According to rVV10, spinel iron chromium sulfide (space group Fd3̄m, #227) has a formation energy per atom of -0.67 eV atom⁻¹. Experiment gives it a formation enthalpy of -488.4 kJ/mol (powder, 298.15 K, solid-state galvanic cell EMF). At the DFT (PBEsol) level, LiO₈ (space group Cm, #8) (at 6 GPa) shows a wavenumber of the lowest-lying optical phonon at the Brillouin zone centre (negative if imaginary) of -34.24 cm^-1. According to r²SCAN+rVV10 with HSE06 band edges, a F(Te) center in Mg₂TeSe (space group Cm, #8) (site 2a at 0.43 0 0.8) has a transition level ε(1+/0) measured from the VBM of 2.29 eV, a transition level ε(1+/0) measured down from the CBM of 0.72 eV, a transition level ε(0/1−) measured from the VBM of 2.52 eV and a transition level ε(0/1−) measured down from the CBM of 0.49 eV. At the HSE06 hybrid DFT level, Cs₃RbLi₂P₂ (space group Pm, #6) (+3% uniaxial strain along [100], other dimensions held) shows a theoretical smallest valence-to-conduction band gap at the same k-point of 1.517 eV. According to r2SCAN meta-GGA, Sc₂PTe (space group R3̄m, #166) has an incompressibility of 84 GPa. At the DD-RSH-CAM with spin-orbit coupling level, PbVO₂(SeO₃)F (space group Pbca, #61) (on the r2SCAN structure) shows a theoretical band gap of 5.28 eV. Measurements on PbVO2(SeO3)F (orthorhombic) find a band gap of 2.69 eV. According to r2SCAN meta-GGA, LiLa3GeS7 (space group P63) has a basal-plane hole effective mass of 2.0 m0 and an effective mass of holes in the c direction of 0.38 m0. At the SOGGA level, Mn₃NbCd₈ (space group P3m1, #156) (at 10 GPa) shows a net spin moment of 0.74 μB per atom. According to r²SCAN+U, Fe3(BO3)2 (space group Pnnm) has a maximum local moment m_max of 3.50 μB, a J_s of 0.00 T and an energy advantage of parallel spin alignment over the best alternative arrangement of -12 meV per magnetic atom. At the r2SCAN meta-GGA level, the (010) surface of AgAlO2 (space group Pna21) (ending in O over AgAl, from the bulk band edges) shows an E_vac − E_CBM of 5.28 eV. At the HSE06 hybrid DFT level, LaAuO2 (space group R-3m) shows a wavenumber of the lowest-lying optical phonon at the Brillouin zone centre (negative if imaginary) of 84.52 cm^-1. At the r²SCAN+rVV10 level, NaLiSnSe2 (space group C2/m) shows a density-of-states mass m_d* for holes of 4.0 m0, a N_V (300 K) of 2e+20 cm^-3 and an energy spacing of the two uppermost valence bands of 0.17 eV. According to r²SCAN+rVV10, Ag₂Te₂S₅ (space group Ima2, #46) has a formation energy per atom of 0.00 eV atom⁻¹. At the r2SCAN meta-GGA level, SmCoGa₅ (space group P4/mmm, #123) shows a N(E_F) of 0.26 per eV per atom. At the r2SCAN meta-GGA level, the (021) facet of Zr₃Ti₂Si₃ (space group Pnma, #62) shows a WF of 3.91 eV. At the r²SCAN+rVV10 with HSE06 band edges level, a V(S) center in Sb₄Se₃S₃ (space group P2₁/m, #11) (site 2e at 0.06 0.25 0.88, in the growth that favours it most) (remark: further charges may be stable) shows a charge-state +2 formation energy (E_F at the VB maximum) of -0.90 eV, a charge-state +1 formation energy (E_F at the VB maximum) of 0.23 eV, a charge-state 0 formation energy (E_F at the VB maximum) of 1.28 eV, a charge-state -1 formation energy (E_F at the VB maximum) of 2.37 eV and a charge-state -2 formation energy (E_F at the VB maximum) of 3.43 eV.